Calculated properties

crystal; space group; case; functional; remark; result; measured
Ba1 Hf4 S8; R-3m, #166; neutral hafnium self-interstitial, simulation box of 26 atoms; r²SCAN+SOC; -; mean density of states in a window of roughly ±0.4 eV centred on EF 0.339 states/eV per atom; -
UHg2; P6/mmm; +1.2% biaxial strain in the (0001) plane; r2SCAN; -; "mean density of states in a window of roughly ±0.2 eV centred on EF 0.637 states/eV per atom; mean Fermi velocity ⟨vF⟩ 3.540 10⁵ m/s; spin polarisation near the Fermi level 43.60 %; maximum spin magnetic moment on a single atom 3.098 μ_B; elastic strain energy 3.293 meV atom⁻¹; direction-averaged in-plane stress σip (positive for tension) 1.888 GPa"; -
F8 Ni2 Pd1; C2/m, #12; -; r²SCAN+U; -; K0 86 GPa; -
Mn1 O3 Sr1; C2/c, #15; -; r²SCAN+U shifted to the HSE06 gap; -; "n(0) 2.16; high-frequency dielectric constant 4.65; n at 589 nm 2.24; Δn(λ → ∞) 0.270; Δn(589 nm) 0.317; Abbe's number 19"; Mn1 O3 Sr1 (cubic perovskite, Pm-3m): electronic permittivity 7.6 (ceramic, 300 K, infrared reflectivity above the phonon frequencies)
ordered Hf0.5Ti0.5As0.5P0.5; P-6m2, #187; -; r2SCAN; -; average interband dielectric loss factor ε″ over the 800–2500 nm band 35; -
SiO2; C2/m; -; PBEsol+D3(BJ); -; hole eff. mass (directional harmonic avg.) 1.793 m_e; -
Al2 Cr1 Mo1 Nb2 V2; Pmn21, #31; 2/2 superlattice; SevenNet-0 (machine-learned potential); -; "G_VRH 63.69 GPa; modulus of elasticity (Hill average) 172.0 GPa; Poisson's ratio from the Hill-averaged bulk and shear moduli 0.350; polycrystalline longitudinal elastic wave velocity vl 6.427 km s⁻¹; shear sound speed (polycrystalline) 3.087 km s⁻¹; Debye temperature (elastic) 417.1 K"; -
C4 K3 N4 O2 Re1; P-1, #2; -; r2SCAN; without LO-TO splitting; top zone-centre optical mode 2193 cm-1; -
Ta2SiC; P63/mmc; -; r2SCAN; -; "Im ε_inter at ħω = 0.5 eV 42; Im ε_inter at ħω = 0.75 eV 38; Im ε_inter at ħω = 1 eV 26; Im ε_inter at ħω = 1.25 eV 22; Im ε_inter at ħω = 1.5 eV 24; Im ε_inter at ħω = 2 eV 39"; -
Mg4SnGe; P4/mmm; -; PET-OMAD-S (machine-learned potential); -; K0 45 GPa; -
Au2 Ca1 Ga2; I4/mmm, #139; -; r2SCAN; -; "optical reflectivity R at 450 nm 65 %; optical reflectivity R at 550 nm 74 %; optical reflectivity R at 633 nm 75 %; optical reflectivity R at 650 nm 74 %"; -
Ag1 Mg1 O6 Se2; C2/m, #12; -; PBEsol; -; lowest zone-centre optic mode frequency (negative when imaginary) 98.70 cm-1; -
La3 Ni2 Zn2; C2/m, #12; -; r2SCAN; -; "C44 21.3 GPa; C55 13.2 GPa; C66 3.9 GPa; C15 4.0 GPa; C25 5.6 GPa; C35 4.6 GPa"; -
Sn3VS7Te; P3m1; -; rVV10; without LO-TO splitting; top zone-centre optical mode 338 cm-1; -
Br4 Cs2 V1; I4/mmm, #139; -; r²SCAN+U+rVV10 shifted to the HSE06 gap; -; "n(0) 1.76; high-frequency dielectric constant 3.11; n at 589 nm 1.79; Δn(λ → ∞) 0.004; Δn(589 nm) 0.003; Abbe's number 35"; -
Al3 Br1 Ge3 Li4 O12; P-43n, #218; T = 300 K; r2SCAN; -; "50% quantile of the κL-weighted phonon frequency distribution 38 cm-1; 90% quantile of the κL-weighted phonon frequency distribution 116 cm-1"; -
sapphire (Al2O3); -; vacancy–chlorine defect pair (V_O–Cl_O); HSE06; -; "net spin magnetic moment ms at defect charge +3 0 μ_B; net spin magnetic moment ms at defect charge +2 1 μ_B; net spin magnetic moment ms at defect charge +1 0 μ_B; net spin magnetic moment ms at defect charge 0 1 μ_B"; -
amorphous C:H (86 at.% C and 14 at.% H, 2.165 g/cc); -; -; r²SCAN+rVV10; "a learned potential made the glass; this method failed its lab check; its conductivities tend to be low"; "Allen-Feldman thermal conductivity at room temperature 1.57 W/(m·K); thermal diffusivity α at room temperature 0.899 mm²/s"; -
amorphous La2Hf2O7; -; oxygen self-interstitial, average over sites, Fermi level at the valence band maximum, referenced to the O2 molecule; HSE06; "this method failed its lab check; a learned potential made the glass"; "formation energy in charge state +1 -0.54 eV; formation energy in charge state 0 0.19 eV; formation energy in charge state -1 2.41 eV; formation energy in charge state -2 3.69 eV"; -
In5As2Sb3; R-3m; -; BEEF-vdW; -; mean density of states in a window of roughly ±0.2 eV centred on EF 0.586 states/eV per atom; -
C8H6CaO5; P21/c, #14; -; r²SCAN+rVV10; -; "hole mass mh at 21 degrees from [101] 9.9 m_e; hole eff. mass (b direction) 19 m_e"; -
Br6 Mn1 Np1 Tl1; P-31c, #163; -; r²SCAN+U+rVV10; -; V/N 34.8 Å3/atom; -
Mg1 Pt1 Rh2; Imma, #74; -; r2SCAN; -; "DOS at EF with SOC 0.75 per eV per atom; cohesive energy with SOC 4.73 eV per atom"; -
Cr1 Nb1 O6 Sr2; C2/m, #12; ε = +3% along [010], all other strain components zero; CAM-B3LYP; not the ground state; theoretical energy gap 6.64 eV; unstrained Cr1 Nb1 O6 Sr2 (Fm-3m): band gap 2.36 eV (diffuse reflectance)